DFT-r2SCAN run on SrCuSi (P6̄m2) finished: bulk modulus = 63 GPa
PET-OMat-S (machine-learned potential) run on Fe₃Co₄Ge (P4/mmm) finished: bulk modulus = 162 GPa
DFT-r2SCAN run on Nd₃TaO₇ (C222₁) finished: bulk modulus = 139 GPa
r2SCAN+U run on Sr₉Ni₇O₂₁ (R3̄c) finished: bulk modulus = 117 GPa
DFT-r2SCAN run on LiAgGa₂O₄ (P3̄m1) finished: bulk modulus = 148 GPa
DFT-r2SCAN run on Hf₃Al₅ (Pmmm) finished: bulk modulus = 114 GPa
r2SCAN+rVV10, Reuss's bound, as under hydrostatic pressure run on A7 Sb finished: bulk modulus = 36 GPa [experiment: bulk modulus 42 GPa (trigonal)]
DFT-r2SCAN run on LaAg₄ (I4/mmm) finished: bulk modulus = 77 GPa
DFT-r2SCAN run on UMoO₆ (P2₁/c) finished: bulk modulus = 18 GPa
DFT-r2SCAN run on Ti₂Ag₃C (P3̄m1) finished: bulk modulus = 117 GPa
r2SCAN+U run on Ca₂MnSbO₆ (P1̄) finished: bulk modulus = 155 GPa
r2SCAN+rVV10 run on K₂Ge₂O₃ (R3̄m) finished: bulk modulus = 42 GPa
DFT-r2SCAN run on Ga₂AlP₂As (Cm) finished: bulk modulus = 84 GPa
DFT-r2SCAN run on PbLaBi₃Nb₂O₁₁Te (P2₁) finished: bulk modulus = 75 GPa
DFT-r2SCAN run on CrV₃Se₆ (P1̄) finished: bulk modulus = 62 GPa
SOGGA run on Hg₂Mg₄S₃Se₃ (P3m1) finished: bulk modulus = 54 GPa
MACE-MPA-0 (machine-learned potential) run on Rh₅Ni (P4/mmm) finished: bulk modulus = 269 GPa
rVV10 run on NbPtS3Se (P3m1) finished: bulk modulus = 49 GPa
DFT-r2SCAN run on Ca₂PtSn (P2₁/m) finished: bulk modulus = 44 GPa
DFT-r2SCAN run on Hf₅BN₄ (I4/m) finished: bulk modulus = 255 GPa
r2SCAN+rVV10 run on GaSn₂Sb (I4̄2d) finished: bulk modulus = 47 GPa
vdW-DF3-opt2 run on AsSBr (P1̄) (remark: doubtful: the cell is unstable against strain in DFT) finished: bulk modulus = 24 GPa
SevenNet-0 (machine-learned potential) run on ordered CrGeS₀.₅Te₁.₅ (R3m) (remark: doubtful: it relaxed to a cell whose proportions differ from the given one's by over 8%) finished: bulk modulus = 63 GPa
DFT-r2SCAN run on LaCu₆Ga₄ (P6̄m2) finished: bulk modulus = 110 GPa
DFT (LDA) run on Cd₂HgSTe₂ (Imm2) finished: bulk modulus = 51 GPa
DFT-r2SCAN run on Cu₂CdSiTe₂S₂ (C2) finished: bulk modulus = 65 GPa
DFT-r2SCAN run on Sc3NiIn (P63/mmc) finished: bulk modulus = 73 GPa
DFT-r2SCAN run on ScAlO₃ (P6₃/mmc) finished: bulk modulus = 213 GPa [experiment: ScAlO3 (Pnma): bulk modulus 218 GPa (isothermal equation of state from diffraction to 5.2 GPa)]
r2SCAN+rVV10 run on ZrGeTe₄ (Cmc2₁) finished: bulk modulus = 28 GPa
DFT-r2SCAN run on Mg₂PtO₄ (Imma) finished: bulk modulus = 156 GPa
DFT-r2SCAN run on LaSc₅Ru₄ (P4/mmm) finished: bulk modulus = 92 GPa
DFT-r2SCAN run on NbRh₄Al₅ (P4/mmm) finished: bulk modulus = 197 GPa